DFT results

rock-salt lead selenide by optB88-vdW → V/N 29.8 Å3/atom [observed: volume 28.71 Å³/atom (diffraction)]